First-principles data

Task: estimate the PET-OMAD-S (machine-learned potential) result for TlSe-type thallium indium ditelluride (TlInTe2).
Answer: lowest zone-centre optic mode frequency (negative when imaginary) 22.23 cm-1, average linear CTE at room temperature 29.47 ppm/K, CTE perpendicular to c at room temperature 32.85 ppm/K, CTE ∥ c at room temperature 22.71 ppm/K, overall Grueneisen parameter (T = 300 K) 1.589 and constant-pressure heat capacity (Cp) at room temperature 102.28 J/(mol K)

Task: estimate the GGA-PBEsol result for CaSi2 [I41/amd].
Answer: lowest zone-centre optic mode frequency (negative when imaginary) 115.2 cm-1, average linear CTE at room temperature 12.49 ppm/K, overall Grueneisen parameter (T = 300 K) 1.258, constant-pressure heat capacity (Cp) at room temperature 68.13 J/(mol K) and 298.15 K entropy 81.00 J/(mol K)

Task: estimate the PET-OMAD-S (machine-learned potential) result for defect chalcopyrite CdGa2S4 [I-4].
Answer: lowest zone-centre optic mode frequency (negative when imaginary) 81.34 cm-1, average linear CTE at room temperature 7.328 ppm/K, overall Grueneisen parameter (T = 300 K) 0.527, constant-pressure heat capacity (Cp) at room temperature 158.06 J/(mol K) and 298.15 K entropy 215.11 J/(mol K)
In the lab, CdGa2S4 (I-4) shows a heat capacity of 162 J/(mol K) (300 K) and a standard entropy of 226.1 J/(mol K) (298 K, heat capacity integration).

Task: estimate the PET-OMAD-S (machine-learned potential) result for K4HgP2 [R-3m].
Answer: lowest zone-centre optic mode frequency (negative when imaginary) 48.93 cm-1, average linear CTE at room temperature 30.77 ppm/K, CTE perpendicular to c at room temperature 41.97 ppm/K, CTE ∥ c at room temperature 8.386 ppm/K, overall Grueneisen parameter (T = 300 K) 1.383 and constant-pressure heat capacity (Cp) at room temperature 174.86 J/(mol K)

Task: estimate the PET-OMAD-S (machine-learned potential) result for rhombohedral ScInN2 [R-3m].
Answer: lowest zone-centre optic mode frequency (negative when imaginary) 145.9 cm-1, average linear CTE at room temperature 11.62 ppm/K, CTE perpendicular to c at room temperature 8.612 ppm/K, CTE ∥ c at room temperature 17.65 ppm/K, overall Grueneisen parameter (T = 300 K) 2.198 and constant-pressure heat capacity (Cp) at room temperature 82.64 J/(mol K)

Task: estimate the GGA-PBEsol result for CaCl2 [Fm-3m].
Answer: lowest zone-centre optic mode frequency (negative when imaginary) 159.4 cm-1, average linear CTE at room temperature 25.95 ppm/K, overall Grueneisen parameter (T = 300 K) 2.091, constant-pressure heat capacity (Cp) at room temperature 74.79 J/(mol K) and 298.15 K entropy 105.93 J/(mol K)
Experiment gives CaCl2 (Pnnm) a linear thermal expansion coefficient of 22.3 10⁻⁶/K (300 to 463 K), a heat capacity of 72.59 J/(mol K) and a standard entropy of 104.6 J/(mol K).

Q: What does GGA-PBEsol give for cubic NiCu3 [Pm-3m]?
A: The lowest zone-centre optic mode frequency (negative when imaginary) is 188.5 cm-1, the average linear CTE at room temperature is 12.51 ppm/K, the overall Grueneisen parameter (T = 300 K) is 1.983, the constant-pressure heat capacity (Cp) at room temperature is 96.28 J/(mol K) and the 298.15 K entropy is 118.08 J/(mol K).

Task: estimate the PET-OMAD-S (machine-learned potential) result for Cd2SeTe [P-4m2].
Answer: lowest zone-centre optic mode frequency (negative when imaginary) 34.76 cm-1, average linear CTE at room temperature 4.305 ppm/K, overall Grueneisen parameter (T = 300 K) 0.450, constant-pressure heat capacity (Cp) at room temperature 97.08 J/(mol K) and 298.15 K entropy 183.36 J/(mol K)

Task: estimate the GGA-PBE result for α-lithium oxide (Li2O).
Answer: lowest zone-centre optic mode frequency (negative when imaginary) 423.9 cm-1, average linear CTE at room temperature 21.62 ppm/K, overall Grueneisen parameter (T = 300 K) 1.440, constant-pressure heat capacity (Cp) at room temperature 54.93 J/(mol K) and 298.15 K entropy 38.58 J/(mol K)
Experimentally, it has a linear thermal expansion coefficient of 33.6 10⁻⁶/K (300 to 1280 K, mean linear coefficient), a heat capacity of 54.09 J/(mol K) (298.15 K, evaluated compilation) and a standard entropy of 37.57 J/(mol K) (298 K).

Task: estimate the GGA-PBEsol result for osarsite (OsAsS) [P21/c].
Answer: lowest zone-centre optic mode frequency (negative when imaginary) 130.5 cm-1, average linear CTE at room temperature 5.359 ppm/K, overall Grueneisen parameter (T = 300 K) 1.378, constant-pressure heat capacity (Cp) at room temperature 65.64 J/(mol K) and 298.15 K entropy 71.04 J/(mol K)

Q: What does PET-OMAD-S (machine-learned potential) give for trigonal GaAl2P3 [P3m1]?
A: The lowest zone-centre optic mode frequency (negative when imaginary) is 77.54 cm-1, the average linear CTE at room temperature is 3.217 ppm/K, the CTE perpendicular to c at room temperature is 2.795 ppm/K, the CTE ∥ c at room temperature is 4.060 ppm/K, the overall Grueneisen parameter (T = 300 K) is 0.455 and the constant-pressure heat capacity (Cp) at room temperature is 126.96 J/(mol K).

Task: estimate the GGA-PBEsol result for Cd3SnSe4 [P4/mmm].
Answer: lowest zone-centre optic mode frequency (negative when imaginary) 33.23 cm-1, average linear CTE at room temperature 19.80 ppm/K, CTE perpendicular to c at room temperature 21.67 ppm/K, CTE ∥ c at room temperature 16.05 ppm/K, overall Grueneisen parameter (T = 300 K) 2.260 and constant-pressure heat capacity (Cp) at room temperature 204.16 J/(mol K)

Task: estimate the GGA-PBEsol result for alpha-lithium magnesium nitride (LiMgN) [F-43m].
Answer: lowest zone-centre optic mode frequency (negative when imaginary) 442.3 cm-1, average linear CTE at room temperature 13.24 ppm/K, overall Grueneisen parameter (T = 300 K) 1.379, constant-pressure heat capacity (Cp) at room temperature 55.44 J/(mol K) and 298.15 K entropy 41.67 J/(mol K)

Q: What does GGA-PBEsol give for tetragonal BNO4 [I-4]?
A: The lowest zone-centre optic mode frequency (negative when imaginary) is 303.3 cm-1, the average linear CTE at room temperature is 5.764 ppm/K, the overall Grueneisen parameter (T = 300 K) is 0.779, the constant-pressure heat capacity (Cp) at room temperature is 75.96 J/(mol K) and the 298.15 K entropy is 50.256 J/(mol K).

Q: What does GGA-PBEsol give for cubic Li2RhIn [F-43m]?
A: The lowest zone-centre optic mode frequency (negative when imaginary) is 165.3 cm-1, the average linear CTE at room temperature is 14.42 ppm/K, the overall Grueneisen parameter (T = 300 K) is 1.399, the constant-pressure heat capacity (Cp) at room temperature is 91.00 J/(mol K) and the 298.15 K entropy is 115.76 J/(mol K).

Q: What does PET-OMAD-S (machine-learned potential) give for trigonal Al3NP2 [P3m1]?
A: The lowest zone-centre optic mode frequency (negative when imaginary) is 86.27 cm-1, the average linear CTE at room temperature is 6.528 ppm/K, the CTE perpendicular to c at room temperature is 12.72 ppm/K, the CTE ∥ c at room temperature is -5.853 ppm/K, the overall Grueneisen parameter (T = 300 K) is 0.979 and the constant-pressure heat capacity (Cp) at room temperature is 119.70 J/(mol K).

Q: What does GGA-PBEsol give for antiperovskite Sc3InN?
A: The lowest zone-centre optic mode frequency (negative when imaginary) is 152.9 cm-1, the average linear CTE at room temperature is 8.415 ppm/K, the overall Grueneisen parameter (T = 300 K) is 1.368, the constant-pressure heat capacity (Cp) at room temperature is 111.50 J/(mol K) and the 298.15 K entropy is 127.60 J/(mol K).

Task: estimate the GGA-PBEsol result for γ-titanium aluminide (TiAl) (external pressure of 6 GPa).
Answer: lowest zone-centre optic mode frequency (negative when imaginary) 288.3 cm-1, average linear CTE at room temperature 7.543 ppm/K, overall Grueneisen parameter (T = 300 K) 1.308, constant-pressure heat capacity (Cp) at room temperature 45.24 J/(mol K) and 298.15 K entropy 45.48 J/(mol K)
When TiAl (δ) at ambient pressure is measured, the standard entropy is 52.3 J/(mol K) (298 K). When TiAl (L1_0, P4/mmm) at ambient pressure is measured, the linear thermal expansion coefficient is 11 10⁻⁶/K.

Q: What does GGA-PBEsol give for tetragonal Ir3Ag [P4/mmm]?
A: The lowest zone-centre optic mode frequency (negative when imaginary) is 99.75 cm-1, the average linear CTE at room temperature is 7.507 ppm/K, the overall Grueneisen parameter (T = 300 K) is 2.229, the constant-pressure heat capacity (Cp) at room temperature is 99.20 J/(mol K) and the 298.15 K entropy is 142.88 J/(mol K).

Task: estimate the PET-OMAD-S (machine-learned potential) result for calcite-type zinc carbonate (ZnCO3) (external pressure of 10 GPa).
Answer: lowest zone-centre optic mode frequency (negative when imaginary) 136.6 cm-1, average linear CTE at room temperature 5.910 ppm/K, overall Grueneisen parameter (T = 300 K) 1.035, constant-pressure heat capacity (Cp) at room temperature 77.20 J/(mol K) and 298.15 K entropy 74.35 J/(mol K)
As measured, ZnCO3 (calcite type, R-3c) at ambient pressure has a linear thermal expansion coefficient of 9.07 10⁻⁶/K (in the basal plane, 298 K). As measured, ZnCO3 (smithsonite, R-3c) at ambient pressure has a heat capacity of 79.71 J/(mol K) (298 K) and a standard entropy of 82.4 J/(mol K) (298 K).

Task: estimate the PET-OMAD-S (machine-learned potential) result for A15 V3Au.
Answer: lowest zone-centre optic mode frequency (negative when imaginary) 85.77 cm-1, average linear CTE at room temperature 8.748 ppm/K, overall Grueneisen parameter (T = 300 K) 1.836, constant-pressure heat capacity (Cp) at room temperature 94.64 J/(mol K) and 298.15 K entropy 123.64 J/(mol K)

Task: estimate the GGA-PBEsol result for AlB2-type TaB2 [P6/mmm].
Answer: lowest zone-centre optic mode frequency (negative when imaginary) 413.0 cm-1, average linear CTE at room temperature 6.169 ppm/K, CTE perpendicular to c at room temperature 3.264 ppm/K, CTE ∥ c at room temperature 11.98 ppm/K, overall Grueneisen parameter (T = 300 K) 1.933 and constant-pressure heat capacity (Cp) at room temperature 50.49 J/(mol K)
In experiments on it, the linear thermal expansion coefficient is 8.46 10⁻⁶/K (hexagonal), the linear thermal expansion coefficient is 5.85 10⁻⁶/K (polycrystal, in the basal plane, 298 to 1023 K, high-temperature X-ray diffraction), the linear thermal expansion coefficient is 7.14 10⁻⁶/K (polycrystal, along c, 298 to 1023 K, high-temperature X-ray diffraction) and the heat capacity is 48.12 J/(mol K) (AlB2 type).

Task: estimate the PET-OMAD-S (machine-learned potential) result for hexagonal yttrium monotelluride (YTe) [P-6m2].
Answer: lowest zone-centre optic mode frequency (negative when imaginary) 164.4 cm-1, average linear CTE at room temperature 10.47 ppm/K, CTE perpendicular to c at room temperature 9.273 ppm/K, CTE ∥ c at room temperature 12.86 ppm/K, overall Grueneisen parameter (T = 300 K) 1.375 and constant-pressure heat capacity (Cp) at room temperature 48.96 J/(mol K)

Q: What does PET-OMAD-S (machine-learned potential) give for trigonal InBP2 [P3m1]?
A: The lowest zone-centre optic mode frequency (negative when imaginary) is 94.91 cm-1, the average linear CTE at room temperature is 4.677 ppm/K, the CTE perpendicular to c at room temperature is 4.726 ppm/K, the CTE ∥ c at room temperature is 4.580 ppm/K, the overall Grueneisen parameter (T = 300 K) is 0.624 and the constant-pressure heat capacity (Cp) at room temperature is 81.04 J/(mol K).